Computed values

| Crystal | Space group | Case | experiment | Theory | Result |
|---|---|---|---|---|---|
| BaMn2Sb2O | P4/mmm | on the lattice of BaMn2As2O | - | AM05+U+SOC | net magnetization 0.0 μB per atom |
| zirconium aluminum oxide (Zr6AlO) | R-3 | - | - | r²SCAN | elastic modulus c15 -14.6 GPa |
| nevskite (BiSe) | P-3m1 | at a temperature of 300 K | thermal conductivity = 0.6 W/(m K) (300 K, less the electrons' part) | r²SCAN+rVV10 | lattice thermal conductivity (κl) along [100] 2.0 W/mK; κL along b 2.0 W/mK |
| Bi6TeO12 | R-3 | neutral Te vacancy, under tellurium-rich conditions | - | r²SCAN | energy of formation 8.9 eV |
| cesium rhodium arsenide (CsRhAs) | P4/nmm | - | - | HSE | theoretical band gap 0.0 eV |
| Sc6Ge2TeS3 | C2/m | - | - | r²SCAN | mean Bader basin volume V_Bader of Sc 11.3 Å^3; mean Bader basin volume V_Bader of Ge 30.1 Å^3; mean Bader basin volume V_Bader of Te 33.8 Å^3; mean Bader basin volume V_Bader of S 26.7 Å^3 |
| amorphous silicon yttrium aluminum oxynitride (Si0.68Y0.2Al0.12O1.099N0.494) | - | - | - | a learned potential | specific mass 3.228 g/cm3; total atomic number density 77.993 atoms/nm³; mean coordination number (CN) of cations 4.515 |
| calcium lanthanum carbide (CaLaC4) | P4/mmm | - | - | r²SCAN | ΔEf -0.2 eV atom⁻¹ |